First-principles data

NaCl-type thulium phosphide was studied in r²SCAN, where its plasma frequency ω$_{p}$ equals 2.05 eV, its v$_{F}$,rms equals 6.66 ×10⁵ m/s and its ρ·λ equals 79.8 ×10⁻¹⁶ Ω m².
Within r²SCAN, tetragonal Mg$_{4}$Ag (#87) is found to have an imaginary part of the interband dielectric function at 0.5 eV of 51, an imaginary part of the interband dielectric function at 0.75 eV of 33, an imaginary part of the interband dielectric function at 1 eV of 64, an imaginary part of the interband dielectric function at 1.25 eV of 64, an imaginary part of the interband dielectric function at 1.5 eV of 47 and an imaginary part of the interband dielectric function at 2 eV of 16.
Within r²SCAN, orthorhombic RuBe$_{3}$ (#62) is found to have an atomic volume of 9.0 A^3/atom.
Within r²SCAN+rVV10 shifted to the HSE06 gap, trigonal BiCuP$_{2}$Se$_{6}$ (#163) is found to have a refractive index for 589 nm light polarised normal to the c axis of 4.32 and a refractive index for 589 nm light polarised parallel to the c-axis of 3.38.
Within r²SCAN+U, monoclinic Mn$_{2}$(SO$_{4}$)(OH)$_{2}$ (#15) (at 300 K) is found to have a median phonon MFP for thermal transport of 16 nm, a median velocity of the phonons responsible for heat conduction of 2.8 km/s and a median relaxation time of heat-carrying phonons of 4.6 ps.
tetragonal K$_{2}$TiBr$_{4}$Cl$_{2}$ (#139) was studied in optB88-vdW (remark: without LO-TO splitting), where its ω$_{max}$(Γ) equals 354 cm-1.
CuTa2O6 (Pmmm) was studied in r²SCAN+U, where its valence band edge splitting ΔE$_{v}$ between spin channels equals 0.14 eV and its CBM offset between the two spin channels equals 0.08 eV.
Experiment gives BaZnP2O7 (P-1) a volume of 13.01 Å³/atom (diffraction). triclinic BaZnP$_{2}$O$_{7}$ (barium zinc pyrophosphate) (#2) was studied in r²SCAN, where its atomic volume equals 13.1 A^3/atom.
119Sn Mössbauer spectroscopy of tetragonal Ba$_{2}$PtZn$_{3}$Sn$_{4}$ (#115) was studied in r²SCAN, where its site-averaged isomer shift δ$_{IS}$ (CaSnO$_{3}$ or SnO$_{2}$ reference) equals 2.06 mm/s.
cubic Na$_{8}$SiSb$_{4}$ (#227) was studied in r²SCAN+rVV10, where its NN Si–Sb separation equals 2.65 Å, its NN Na–Si separation equals 3.13 Å and its NN Na–Sb separation equals 3.19 Å.
triclinic MnFe$_{2}$Co$_{2}$ (#2) was studied in GGA-PBEsol, where its atomic volume equals 10.9 A^3/atom.
Within r²SCAN shifted to the HSE06 gap, trigonal K$_{3}$Bi$_{2}$PaO$_{9}$ (#164) is found to have a long-wavelength refractive index of 2.31, a high-frequency dielectric constant ε$_{∞}$ of 5.35, an optical constant n at 589 nm of 2.42, a long-wavelength birefringence of 0.162, a 589 nm birefringence of 0.005 and a direct absorption onset at α = 1 μm⁻¹ of 1.26 eV.
Within AK13, Y2LuScS6 (C2/m) is found to have a conduction-band effective mass of 0.65 m_0.
Within MACE-MPA-0 (machine-learned potential), orthorhombic Mg$_{2}$Ir$_{2}$Al (#71) is found to have an enthalpy of formation of -0.53 eV/atom.
Within r²SCAN, trigonal AgGa$_{2}$Al (#156) is found to have an imaginary part of the interband dielectric function at 0.5 eV of 162, an imaginary part of the interband dielectric function at 0.75 eV of 127, an imaginary part of the interband dielectric function at 1 eV of 58, an imaginary part of the interband dielectric function at 1.25 eV of 47, an imaginary part of the interband dielectric function at 1.5 eV of 32 and an imaginary part of the interband dielectric function at 2 eV of 19.
hexagonal SrPd$_{3}$Ag$_{2}$ (#191) was studied in r²SCAN, where its product of resistivity and electron mean free path along the least favourable axis equals 18.6 ×10⁻¹⁶ Ω m².
When RuO2 (P42/mnm) is measured, a = 4.497, c = 3.105 Å (rutile) and the density is 6970 kg/m³ (tetragonal, 298 K). Within r²SCAN, rutile ruthenium(IV) oxide is found to have a unit cell dimension a of 4.479 Å, a c of 3.108 Å, a ρ of 7.088 g/cc, an average nearest-neighbour interatomic distance of 1.934 Å and an average bond length from Ru to its 6 closest atoms of 1.967 Å.
a Ba$_{5}$Ta$_{4}$O$_{15}$(0001)/FeP$_{2}$(001) heterostructure was studied in r²SCAN+rVV10 with HSE06 band edges, where its valence band offset ΔE$_{v}$ (positive if lower in FeP$_{2}$) equals -2.56 eV and its conduction band offset ΔE$_{c}$ (positive if lower in FeP$_{2}$) equals 0.175 eV.
Within r²SCAN, Na2InCrS4 (P2/m) is found to have an occupied S 3p band center relative to the valence band maximum of -2.15 eV.
Within r²SCAN+U, tetragonal MnZrTaO$_{6}$ (#102) is found to have an effective mass of holes in the a–b plane of 3.8 m_0 and a hole eff. mass (c direction) of 10 m_0.
Within r²SCAN+rVV10, BaLa2Se4 (I-42d) is found to have an average phonon frequency of the Ba atoms of 102 cm-1, an average phonon frequency of the La atoms of 101 cm-1 and an average phonon frequency of the Se atoms of 128 cm-1.
Within r²SCAN, Sc6CoZn5 (Cmmm) is found to have an elastic constant C$_{11}$ of 163 GPa, an elastic constant C$_{12}$ of 21.3 GPa, an elastic constant C$_{13}$ of 66.3 GPa, an elastic constant C$_{22}$ of 167 GPa, an elastic constant C$_{23}$ of 61.2 GPa and an elastic constant C$_{33}$ of 124 GPa.
Mg2NiIrAs2 (Ibam) was studied in r²SCAN, where its net magnetic moment μ equals 0.00 μB/atom.
An In vacancy defect in bixbyite indium(III) oxide (#206) (site 24d at 0.28 0 0.25, in the growth that favours it most) was studied in r²SCAN with HSE06 band edges (remark: further charges may be stable), where its E$_{form}$ at the VBM (q = -3) equals 11.75 eV.
Within r²SCAN, monoclinic Ca$_{4}$Ga$_{2}$Ge$_{5}$ (#10) is found to have an orbital-resolved DOS at E$_{F}$ for Ca 3d (eV⁻¹ per Ca atom) of 0.19, an orbital-resolved DOS at E$_{F}$ for Ga 4s (eV⁻¹ per Ga atom) of 0.010, an orbital-resolved DOS at E$_{F}$ for Ga 4p (eV⁻¹ per Ga atom) of 0.18, an orbital-resolved DOS at E$_{F}$ for Ge 4s (eV⁻¹ per Ge atom) of 0.030 and an orbital-resolved DOS at E$_{F}$ for Ge 4p (eV⁻¹ per Ge atom) of 0.23.
Within r²SCAN, rhombohedral Zr$_{2}$CrZn$_{16}$ (#160) is found to have an orbital-resolved DOS at E$_{F}$ for Zr 4d (eV⁻¹ per Zr atom) of 0.91, an orbital-resolved DOS at E$_{F}$ for Cr 3d (eV⁻¹ per Cr atom) of 0.42 and an orbital-resolved DOS at E$_{F}$ for Zn 3d (eV⁻¹ per Zn atom) of 0.006.
orthorhombic Ag$_{2}$Nb$_{3}$TeSe$_{6}$ (#38) was studied in r²SCAN, where its 4d orbital population per Ag atom (occupied states) equals 9.9, its DOS-weighted average of E − E$_{F}$ over occupied Ag 4d states equals -3.85 eV, its 4d orbital population per Nb atom (occupied states) equals 4.2, its DOS-weighted average of E − E$_{F}$ over occupied Nb 4d states equals -2.55 eV, its 5s orbital population per Te atom (occupied states) equals 1.9 and its DOS-weighted average of E − E$_{F}$ over occupied Te 5s states equals -10.96 eV.
In the lab, CeN (Fm-3m) shows a formation enthalpy of -78.2 kcal/mol, or -1.7 eV/atom (298 K). cubic CeN (cerium mononitride) (#225) was studied in revTPSS, where its enthalpy of formation equals -1.54 eV/atom.
monoclinic LiVF$_{4}$ (#14) was studied in HSE06, where its calculated band gap E$_{g}$ equals 3.58 eV.
monoclinic Y$_{2}$Ir$_{2}$Ga$_{3}$ (#12) was studied in r²SCAN, where its orbital-resolved DOS at E$_{F}$ for Y 4d (eV⁻¹ per Y atom) equals 0.53, its orbital-resolved DOS at E$_{F}$ for Ir 5d (eV⁻¹ per Ir atom) equals 0.31, its orbital-resolved DOS at E$_{F}$ for Ga 4s (eV⁻¹ per Ga atom) equals 0.037 and its orbital-resolved DOS at E$_{F}$ for Ga 4p (eV⁻¹ per Ga atom) equals 0.33.
Within rVV10, hexaiodobenzene (C$_{6}$I$_{6}$) (-2.25% biaxial strain in the (001) plane) is found to have a reciprocal of the direction-averaged inverse hole effective mass of 1.018 m_0, a strain energy of 3.232 meV per atom and a mean in-plane normal stress in the tension-positive convention of -1.001 GPa.
Within HISS, TaCrN (P4/nmm) (on the lattice of ZrCrN) is found to have a min. optical phonon freq. at Γ (imag. as negative) of 98.36 cm-1.